Computed values

## monoclinic PSb2TeY4 (space group P2/m, #10)
r²SCAN+rVV10 results
cell volume per atom: 27.6 Å3/atom

## tetragonal PdTaV (space group P4/nmm, #129)
DFT (r2SCAN) results
cell volume per atom: 15.4 Å3/atom

## cubic Cl6CsNaRbY (space group F-43m, #216), biaxially strained by -0.8% in the (001) plane
DFT (r2SCAN) results
cell volume per atom: 30.1 Å3/atom

## RuZnSn4 (space group I4/mcm)
DFT (r2SCAN) results
cell volume per atom: 20.9 Å3/atom

## hexagonal GaHfPd (space group P-6m2, #187)
mBEEF results
cell volume per atom: 16.5 Å3/atom
experiment: GaHfPd (P-62c): volume = 16.99 Å³/atom (293 K, diffraction)

## tetragonal Fe5MnNi2 (space group P42/mmc, #131)
DFT (PBEsol) results
cell volume per atom: 10.9 Å3/atom

## monoclinic InO6Rb3Y2 (space group C2/m, #12)
DFT (r2SCAN) results
cell volume per atom: 16.6 Å3/atom

## NbMnCoGa (space group F-43m)
DFT (r2SCAN) results
cell volume per atom: 12.9 Å3/atom